{"formula": "KAl2(PO4)2F·4H2O", "sg": "Pba2", "xc": "HSE", "theoretical direct band gap [eV]": 7.05}
{"formula": "La3Pd8Ag", "sg": "R3m", "xc": "r²SCAN", "reflectivity for light of wavelength 450 nm [%]": 51, "reflectivity for light of wavelength 550 nm [%]": 51, "reflectivity for light of wavelength 633 nm [%]": 53, "reflectivity for light of wavelength 650 nm [%]": 54}
{"formula": "Ag(110) on a ZnGa2O4(110) substrate, lattice match 2", "xc": "r2SCAN+rVV10", "shortest interatomic distance across the interface [Å]": 2.25, "interface dipole Δ [eV]": -0.750}
{"formula": "C16H16NO2Ru", "sg": "P-1", "xc": "r2SCAN+rVV10", "average QTAIM atomic volume of N [Å³]": 16.0, "average QTAIM atomic volume of H [Å³]": 6.4, "average QTAIM atomic volume of Ru [Å³]": 14.6, "average QTAIM atomic volume of C [Å³]": 9.8, "average QTAIM atomic volume of O [Å³]": 18.8}
{"formula": "NiCo2SiO4", "sg": "Cm", "case": "at 600 K", "xc": "r2SCAN+U", "phononic part of the thermal conductivity for heat flow along the crystallographic a axis [W/(m K)]": 3.1, "LTC along the b-axis [W/(m K)]": 4.8, "lattice thermal conductivity along the c axis [W/(m K)]": 3.3}
{"formula": "GaNb2Te4", "sg": "P21/c", "xc": "r2SCAN+rVV10", "N(EF) with SOC [per eV per atom]": 0.41}
{"formula": "Gd2CCl(0001) slab", "sg": "R-3m", "case": "Cl termination above Gd", "xc": "r²SCAN", "work function [eV]": 4.85}
{"formula": "a-Fe0.41Zr0.19Co0.18P0.22", "xc": "r²SCAN", "remark": "a learned potential made the glass", "mass density [g/cm^3]": 7.011, "energy of formation ΔEf [eV/atom]": -0.384}
{"formula": "InGa2BP4", "sg": "R3m", "xc": "GGA-PBEsol", "Hill-averaged shear modulus GH [GPa]": 47.31, "VRH Young's modulus [GPa]": 120.2, "elastic stiffness c11 [GPa]": 143.6, "elastic stiffness c12 [GPa]": 55.48, "elastic stiffness c13 [GPa]": 46.94, "elastic stiffness c33 [GPa]": 206.9}
{"formula": "Sr3LaMg8", "sg": "R3m", "xc": "r²SCAN", "elastic shear modulus [GPa]": 19.2, "elastic modulus [GPa]": 47.3, "Poisson's ratio σ": 0.23, "ρ [g/cm^3]": 2.70, "bulk modulus under hydrostatic loading [GPa]": 29.7, "Ranganathan–Ostoja-Starzewski anisotropy index": 0.26}
{"formula": "α-CaB4O7", "xc": "LAK", "E_form [eV/atom]": -2.77, "expt.": "formation enthalpy -3360.3 kJ/mol (single crystal, 298 K)"}
{"formula": "szomolnokite (FeSO4·H2O)", "sg": "C2/c", "xc": "rVV10", "m_spin(Fe) [μ_B]": 3.33}
{"formula": "BaLaCuO2(BO3)", "sg": "P4bm", "xc": "r²SCAN", "volume [Å3/atom]": 13.0, "expt.": "volume 12.96 Å³/atom (diffraction)"}
{"formula": "kosmochlor (NaCrSi2O6)", "xc": "r2SCANh", "isotropic shear modulus [GPa]": 82.7, "isotropic Young's modulus [GPa]": 206, "isotropic Poisson's ratio": 0.248, "elastic stiffness c11 [GPa]": 237, "elastic stiffness c12 [GPa]": 95.6, "elastic stiffness c13 [GPa]": 61.7}
{"formula": "HgGa4Sb4Te", "sg": "Cm", "case": "temperature: 300", "xc": "Boltzmann equation in r2SCAN+rVV10", "average κL at 300 K (BTE, r2SCAN) [W/(m K)]": 3.16, "lattice thermal conductivity along the least conductive direction at 300 K (BTE, r2SCAN) [W/(m K)]": 2.34, "max-to-min anisotropy ratio of the phonon thermal conductivity at 300 K from r²SCAN BTE calculations": 1.88, "average phonon broadening relative to mode frequency at 300 K from the BTE with the r2SCAN functional [%]": 1.40, "r2SCAN BTE coherent share of κ_lat at 300 K [%]": 3.00}
{"formula": "LaIr6Ge4", "sg": "P-6m2", "xc": "r²SCAN", "E_form [eV/atom]": -0.54}